Debye temperature: calculated and measured

EuO (Fm-3m): calculated: r2SCAN 358 K; optB88-vdW 358 K; PBE0 352 K; PBEsol 370 K; LDA 384 K; revPBE+D3 358 K; HSE06 351 K; BLYP 341 K | measured: 350 K (single crystal, from elastic constants, from ultrasonic elastic constants at 78 K); 353 K
Fe2As (P4/nmm): calculated: r2SCAN 294 K; optB88-vdW 300 K; PBEsol 334 K; optB86b-vdW 314 K; r2SCAN+D4 289 K; vdW-DF3-opt2 318 K; PBE 291 K; LDA 363 K | measured: 296 K (polycrystal, calorimetric, low-temperature specific heat)
PtSbS (P213): calculated: r2SCAN 247 K | measured: 256 K (ullmannite-type cubic, ceramic, calorimetric, heat capacity)
L21 Cu2MnAl: calculated: r2SCAN 402 K; PBEsol, from the elastic constants 352 K | measured: 330 K (calorimetric, low-temperature specific heat)
PbTaS2 (P63/mmc): calculated: r2SCAN 217 K | measured: 120 K (single crystal, calorimetric, low-temperature heat capacity)
CaGe3 (I4/mmm): calculated: r2SCAN 306 K | measured: 330 K (calorimetric, low-temperature heat capacity)
Tl4PbTe3 (I4/mcm): calculated: r2SCAN+rVV10 146 K | measured: 120 K (polycrystal)
Tm2O3 (Ia-3): calculated: r2SCAN 395 K | measured: 365.6 K (Mn2O3 type, polycrystal, 293 K, from elastic constants, 96% dense)
SrB6 (Pm-3m): calculated: LDA 872.2 K; MACE-MPA-0 (machine-learned potential) 775.5 K; PBE 851.4 K; PET-OMAD-S (machine-learned potential) 866.6 K; PBEsol 854.2 K; r2SCAN 883 K; r2SCAN+D3(BJ) 891.6 K; HSE06 878.6 K | measured: 889 K
YbBi2 (Cmcm): calculated: r2SCAN+rVV10 148 K | measured: 148 K (calorimetric, T^3 term of low-temperature heat capacity)
CaPd2As2 (I4/mmm): calculated: r2SCAN 261 K; PBEsol 260.9 K | measured: 276 K (ThCr2Si2-type, collapsed tetragonal, single crystal, calorimetric, low-temperature heat capacity)
NaCl-type SnAs: calculated: PET-OMAD-S (machine-learned potential) 240.6 K; PBEsol 265.6 K; PET-MAD-S 1.6 (machine-learned potential) 266.7 K; r2SCAN 267.7 K; PBE 259 K; PBE+D3(BJ) 277.2 K; PET-OMat-S (machine-learned potential) 275.9 K | measured: 204 K (single crystal, calorimetric, T^3 term of low-temperature specific heat)
rock-salt KBr (Fm-3m): calculated: r2SCAN 178.3 K; TPSS 162.6 K; PBE0 172 K; r2SCAN0 179 K; HSE06 172 K; LDA 185.4 K; PBEsol 172.5 K; PBE 167.1 K | measured: 177 K (rock salt); 174 K (near absolute zero); 180 K (calorimetric, Debye fit near T = 0.3 theta)
iodargyrite (AgI): calculated: LDA 100.6 K; MACE-MPA-0+D3(BJ) (machine-learned potential) 89.33 K; GFN1-xTB (tight binding) 134.3 K; r2SCAN+rVV10 88 K; PBEsol 109.3 K | measured: 116 K (β, single crystal)
LaNiC2 (Amm2): calculated: BLYP 436 K; r2SCAN 485.6 K; PBE0 500 K; LDA 495 K; optB86b-vdW 475 K; PBEsol 486 K; vdW-DF2 422 K; PBE 466 K | measured: 450 K (orthorhombic Amm2, ceramic, calorimetric, specific heat)
calcite CaCO3 (R-3c): calculated: PBEsol 501.1 K; r2SCAN 508 K | measured: 495 K (298 K, from elastic constants, sound velocities); 487 K (from elastic constants); 498.6 K (calcite, single crystal, 298 K, from elastic constants, Hill average from single-crystal elastic constants, ultrasonic pulse); 494.5 K (calcite, single crystal, 298 K, from elastic constants, Hill average from single-crystal elastic constants, ultrasonic pulse)